According to r²SCAN, rhombohedral SrGe2As2 (R-3m) has a bulk modulus of 49 GPa.
According to r²SCAN, orthorhombic VSnSb (Fddd) has a 5s orbital population per Sb atom (occupied states) of 1.7, an occupied Sb 5s band centre relative to E_F of -9.68 eV, a 5p orbital population per Sb atom (occupied states) of 3.3 and an occupied Sb 5p band centre relative to E_F of -3.71 eV.
At the r2SCAN+rVV10 level, Se0.56Ge0.27Te0.17 glass (remark: a learned potential made the glass) shows a mass density of 4.417 g/cm³, an E-modulus of 15.515 GPa, a mean coordination of 2.553, an average bond length of 2.439 Å and an E_form of -0.130 eV atom⁻¹.
According to G0W0+BSE, rhombohedral PbAl2ZrO6 (R32) has a binding energy E_b of the lowest-energy direct exciton of 0.545 eV, a lowest bright exciton energy of 3.893 eV and a refractive index at λ = 589 nm from the Bethe–Salpeter equation of 2.311.
According to HISS, cubic TiRhCu4 (F-43m) (remark: doubtful: the average over energy may be far from the value at the Fermi level itself, and can even change the other way) has an electronic DOS in a window of about ±0.4 eV centered on the Fermi energy of 0.491 states/eV per atom.
According to r2SCAN+rVV10, trigonal CsPbHoBr6 (P312) (remark: 4f levels left out) has a convex hull distance ΔE_hull of 46 meV per atom, a ρ of 4.41 g/cm³ and a formation energy E_f calculated with spin–orbit coupling (SOC) of -1.719 eV atom⁻¹.
At the r2SCAN+rVV10 level, trigonal MoSeS (P-3m1) (at 600 K) shows a median MFP of heat-carrying phonons of 61 nm, a κ-weighted median phonon speed of 3.2 km/s and a thermal-conductivity-weighted median phonon lifetime of 14 ps.
At the vdW-DF2 level, Se_S× (site 3 of 3) in trigonal Pt5S3Se6Te (P3m1) (45-atom cell, from the pure elements) (remark: doubtful: it includes the strain energy of another functional's geometry) shows an E_form of 0.3 eV.
At the r2SCAN+rVV10 level, triclinic C30H10Eu4O26 (P-1) shows a hole effective mass along a of 2.5 m₀ and a hole effective mass at 22° from [01−1] of 37 m₀.
At the HSE06 level, hafnon (HfSiO4) (-1% biaxial strain in the (110) plane) (remark: without LO-TO splitting) shows a top zone-centre optical mode of 1045 cm^-1. As measured, unstrained HfSiO4 (I41/amd) has a highest zone-centre phonon of 1022 cm⁻¹ (powder, Raman spectroscopy).
According to PBEsol, monoclinic Mg2Mn2S3Se (Cm) (+1% uniaxial strain along [001]) has a total magnetic moment per atom of 0.0 μ_B/atom.
According to r²SCAN, K2AuH5 (I4mm) has a V/N of 17 Å^3/atom.
According to r2SCAN+U+rVV10, monoclinic MoO(OH) (P21/m) has a largest on-site spin moment (sphere-integrated) of 1.74 Bohr magnetons.
According to r²SCAN, triclinic Ba2GaHP4O14 (P-1) has a barium electric field gradient (V_zz) of 5.61 ×10²¹ V/m², an EFG asymmetry parameter η at the Ba site of 0.70, an abs(C_Q) for Ba of 32.0 MHz, a highest nuclear quadrupole resonance frequency of barium of 17.3 MHz, a gallium electric field gradient (V_zz) of -1.04 ×10²¹ V/m² and an EFG asymmetry parameter η at the Ga site of 0.81.
At the HSE06 level, Li_Cd in tetragonal Cd2SnSiAs4 (I-4) (site 2c at 0 0.5 0.25) shows a (0/-1) charge transition level above the VBM of 0.02 eV and a (0/-1) charge transition level below the CBM of 0.90 eV.
At the r2SCAN+rVV10 level, Mg3TeO6 (R3) shows a shear modulus of 90 GPa and an E-modulus of 225 GPa.